Computed values

According to r2SCAN, Li₃LaU₂Se₆ (space group C2/m, no. 12) has a main component V_zz of the EFG tensor at La of 3.13 ×10²¹ V/m², an asymmetry parameter of the electric field gradient at La of 0.07, a magnitude of the La quadrupole coupling constant of 15.6 MHz and a highest-frequency La NQR line of 3.34 MHz.

According to HSE06 + SOC, holes in Ag2ZnSnTe3S (space group Cm) has a S (300 K, doping 1e+18 cm⁻³) of 384 μV K⁻¹, a S (300 K, doping 1e+19 cm⁻³) of 216 μV K⁻¹, a S (300 K, doping 1e+20 cm⁻³) of 110 μV K⁻¹ and a S (300 K, doping 1e+21 cm⁻³) of 50 μV K⁻¹.

According to r2SCAN, HfZr3O8 (space group P1) has a wavenumber ν̃ of the most intense IR line of 392 1/cm, an IR intensity of the most intense mode of 2177 km/mol, a total infrared intensity of 14460 km/mol and a highest LO frequency of the IR-active modes of 791 1/cm.

According to r²SCAN shifted to the HSE06 gap, Li2CeSbS4 (space group Imma) has a calculated excess of the optical onset over the energy gap of 0.53 eV, a direct absorption onset at α = 10 μm⁻¹ of 4.15 eV, an absorption coefficient at 589 nm from direct transitions of 0.00 per μm and an ideal solar cell efficiency η (thickness L = 0.5 μm, direct absorption) of 6.2 %.

According to HSE06+BSE, MgB₂GeO₆ (space group R3̄, no. 148) (+3% biaxial strain in the (11-20) plane) has an E_B of the lowest-lying direct exciton of 0.754 eV, an energy of the lowest optically active exciton of 5.495 eV and an index of refraction at 589 nm (excitons included) of 1.846.

At the r2SCAN level, Ba₂Ga₄Al (space group P2₁/m, no. 11) shows a calculated electronic band gap of 0.0 eV.

According to HSE06, a B atom occupying an Al lattice site in chalcopyrite copper aluminum disulfide (25% B) has a unit-cell parameter a of 5.252 Å, a c of 10.12 Å, a mean distance between the dopant and its 4 nearest neighbours of 1.961 Å and an atomic volume change ΔΩ/Ω_0 of -6.007 %.

According to r2SCAN, YAgSe₂ (space group P3̄m1, no. 164) has an electron eff. mass (ab plane) of 0.48 mₑ and an effective mass of electrons along the crystallographic c axis of 3.2 mₑ.

At the r²SCAN+rVV10 level, the interface between Co (0001) and rock salt-structured BaO (001) shows an interfacial distance of 2.56 Å.

According to PBEsol+D3(BJ), chloromagnesite (magnesium chloride) (+5.4% shear strain between [1-100] and [11-20]) has a total energy per atom referenced to zero strain of 5.427 meV/atom and a τ of 1.542 GPa.

At the PET-OMat (a learned potential that was trained on PBE), at its own relaxed structure and not DFT's level, mercuric chloride (space group Pnma, no. 62) shows a volume per atom of 34 Å^3/atom. When it is measured, the volume is 27.37 Å³/atom (diffraction).

According to r²SCAN shifted to the HSE06 gap, X2-erbium monosilicate (space group C2/c, no. 15) has a refractive index at 589 nm for light polarized along b of 1.78, a refractive index at 589 nm normal to the bc plane of 1.79 and a refractive index n_c at 589 nm of 1.81. As measured, it has a refractive index of 1.807 (at 589 nm, least principal value) and a refractive index of 1.825 (at 589 nm, greatest principal value).

According to r2SCAN, a La₂Au₄GeSi₃(112) slab (space group P4̄m2, no. 115) (terminated by AuSi over La₂Au₂GeSi) has a γ_surf of 0.9 J m-2.

According to r2SCAN, Ca₄CuAuN₂ (space group Amm2, no. 38) has a spectral position of the reflectivity minimum of 540 nm and a reflectance R(λ_dip) of 40 %.

According to r2SCAN, calcium orthovanadate (space group C2/m, no. 12) has a crystal density of 3.46 g/cm3. In the lab, Ca3V2O8 (II, trigonal, R3c) shows a density of 3.177 g/cm³ (X-ray).

At the r²SCAN+rVV10 with HSE06 band edges level, a Pm3̄m PbTiO₃ (100)/I4̄ Cu₂ZnSnSe₄ (100) heterostructure shows a band offset VBM(film) − VBM(substrate) of -0.244 eV and a band offset CBM(film) − CBM(substrate) of 1.70 eV.

At the HSE06 level, ceria (CeO₂) (space group Fm3̄m, no. 225) shows a min. optical phonon freq. at Γ (imag. as negative) of 270.2 1/cm.

According to r²SCAN+rVV10 with HSE06 band edges, a Sn atom occupying an In lattice site in K₂LiInAs₂ (space group Cmce, no. 64) has an E(+/0) - E_VBM of 1.32 eV and an E_CBM - E(+/0) of 0.09 eV.

According to r2SCAN, Nd₃Co₂B₂N₃ (space group I4/mmm, no. 139) has a ρ_ph(300 K) along the best-conducting direction (r2SCAN) of 37.92 micro-ohm cm.

According to r²SCAN+rVV10, Pb₂IBrF₂ (space group P4mm, no. 99) has a main component V_zz of the EFG tensor at I of -2.67 ×10²¹ V/m², an asymmetry parameter of the electric field gradient at I of 0.00, a magnitude of the I quadrupole coupling constant of 44.4 MHz, a highest-frequency I NQR line of 13.3 MHz, a main component V_zz of the EFG tensor at Br of -11.2 ×10²¹ V/m² and an asymmetry parameter of the electric field gradient at Br of 0.00.

According to r2SCAN, Y₄Rh₂Ga (space group R3̄m, no. 166) has a Fermi-level density of states of 0.56 per eV per atom.

At the PBEsol+DMFT level, a Co atom occupying a Pt lattice site (4-fold site) in Sr₂MnPt₃Si₄ (space group C222, no. 21) (1 in 9) shows a max. long-lived d moment (PM state) of 2.826 μ_B and a maximum equal-time d-shell moment of 3.176 μ_B.

According to r2SCAN, La₅Pd₂O₁₂ (space group C2/m, no. 12) has a B/G of 2.60, a longitudinal sound velocity v_L of 5.71 km s⁻¹, a v_t of 2.88 km s⁻¹, a Debye-averaged speed of sound of 3.23 km s⁻¹, a T_D of 387 K and a κ_min of 1.0 W/mK.

At the r2SCAN level, TiPd₆Cu₅ (space group Cmmm, no. 65) shows a plasma energy of 4.25 eV, an RMS Fermi velocity of 5.25 ×10⁵ m/s, a λ × ρ_0 of 15.4 ×10⁻¹⁶ Ω m², a lowest plasma frequency ω_p of 3.78 eV, a highest plasma frequency ω_p in any direction of 4.68 eV and a resistivity × MFP along the best axis of 13.1 ×10⁻¹⁶ Ω m².

At the r2SCAN level, Y₃MgAu₃In₂ (space group Amm2, no. 38) shows a plasma energy of 3.59 eV, an RMS Fermi velocity of 4.81 ×10⁵ m/s, a λ × ρ_0 of 19.9 ×10⁻¹⁶ Ω m², a lowest plasma frequency ω_p of 2.29 eV, a highest plasma frequency ω_p in any direction of 5.28 eV and a resistivity × MFP along the best axis of 9.34 ×10⁻¹⁶ Ω m².

At the r2SCAN level, a Ni₂Cu(001) slab (space group C2/c, no. 15) (10.1 Å film) shows a γ_surf of 1.8 J m-2.

According to PBEsol+DMFT, CoPd₂Zn (space group P4mm, no. 99) (+1.5% biaxial strain in the (001) plane, other dimensions held) has a max. long-lived d moment (PM state) of 1.612 μ_B and a maximum equal-time d-shell moment of 1.834 μ_B.

According to PBEsol, Sc₄SnSe₃ (space group Cmmm, no. 65) (-2.25% biaxial strain in the (010) plane) has a volume per atom of 20 Å^3/atom.

At the r²SCAN+rVV10 level, Tl₃Bi₃PaS₈ (space group R3̄m, no. 166) shows a modulus of the Pa atomic spin moment with SO coupling of 0.62 μ_B.

According to r²SCAN+rVV10, NaHg₂InBr₄ (space group P1, no. 1) has an energy above the convex hull of 125 meV/atom, a crystal binding energy relative to isolated atoms of 2.23 eV/atom, a crystal density of 5.43 g/cm3 and a formation enthalpy with spin-orbit coupling of -0.806 eV/atom.

According to r²SCAN+rVV10, BaGdCuSe₃ (space group Cmcm, no. 63) has an energy above the convex hull of 0.0 meV/atom, a crystal binding energy relative to isolated atoms of 4.96 eV/atom and a crystal density of 6.38 g/cm3.

According to r²SCAN+rVV10, Si–Ba–Pb–Te–O glass (15.2 at.% Si, 11.2 at.% Ba, 8.8 at.% Pb, 4.8 at.% Te and 60 at.% O) (remark: a learned potential made the glass) has an electronic dielectric constant of 3.33 and a static dielectric constant of 13.0.